{"compound": "MgPd5P2", "space_group": "Immm", "method": "r²SCAN", "K_0 [GPa]": 127}
{"compound": "Ba2ScAg3Bi4", "space_group": "P-4m2, tetragonal", "method": "r2SCAN+rVV10", "K_0 [GPa]": 49}
{"compound": "GaAl2Se3", "space_group": "P-3, trigonal", "method": "r2SCAN+D4", "K_0 [GPa]": 28}
{"compound": "BiSnSbO6", "space_group": "P-31c, trigonal", "method": "r²SCAN", "K_0 [GPa]": 146}
{"compound": "Mn2CN", "space_group": "P-6m2", "method": "r²SCAN", "K_0 [GPa]": 182}
{"compound": "Hf2AsP", "space_group": "P63/mmc", "method": "r²SCAN", "K_0 [GPa]": 145}
{"compound": "YAlCO", "space_group": "P6_3mc, hexagonal", "method": "r²SCAN", "K_0 [GPa]": 163}
{"compound": "Heusler ScPd2Al", "method": "r²SCAN", "K_0 [GPa]": 143}
{"compound": "CaYS2", "space_group": "P4/mmm, tetragonal", "method": "r²SCAN", "K_0 [GPa]": 81}
{"compound": "LiAgB2S4", "space_group": "I-4, tetragonal", "method": "PET-OMat-S+D3(BJ) (machine-learned potential)", "K_0 [GPa]": 88}
{"compound": "Hf2Ti2O", "space_group": "P-3m1", "method": "GGA-PBEsol", "K_0 [GPa]": 141}
{"compound": "La2Mn3Cu9As7", "space_group": "P-6, hexagonal", "method": "r²SCAN", "K_0 [GPa]": 101}
{"compound": "HfZrZnAl", "space_group": "I-4m2, tetragonal", "method": "r²SCAN", "K_0 [GPa]": 112}
{"compound": "LiCu12Al16", "space_group": "I-43m, cubic", "method": "GGA-PBEsol", "K_0 [GPa]": 112}
{"compound": "Cs2Be2S3", "space_group": "C2/c, monoclinic", "method": "r2SCAN+rVV10", "K_0 [GPa]": 19}
{"compound": "AgS2", "space_group": "Cc, monoclinic", "method": "r²SCAN", "K_0 [GPa]": 33}
{"compound": "In3Te2", "space_group": "R-3m, rhombohedral", "method": "r2SCAN+rVV10", "K_0 [GPa]": 36}
{"compound": "Mg4NiIrIn2", "space_group": "P-6m2", "method": "r²SCAN", "K_0 [GPa]": 82}
{"compound": "rhombohedral calcium uranate", "method": "r²SCAN", "K_0 [GPa]": 154}
{"compound": "NaRu2O4", "space_group": "Pnma, orthorhombic", "method": "r²SCAN", "K_0 [GPa]": 174}
{"compound": "Be (beryllium)", "space_group": "P6_3/mmc, hexagonal", "method": "LAK", "K_0 [GPa]": 127, "experiment": "bulk modulus 115 GPa (hcp, powder, 300 K, X-ray diffraction under compression)"}
{"compound": "Mg5Se2Te3", "space_group": "R3m, rhombohedral", "method": "PET-MAD-S 1.6 (machine-learned potential)", "K_0 [GPa]": 40}
{"compound": "RhPt2", "space_group": "Cmcm, orthorhombic", "method": "r2SCAN+rVV10", "K_0 [GPa]": 253}
{"compound": "CeAu2Al2", "space_group": "P4/nmm, tetragonal", "method": "r²SCAN", "K_0 [GPa]": 101}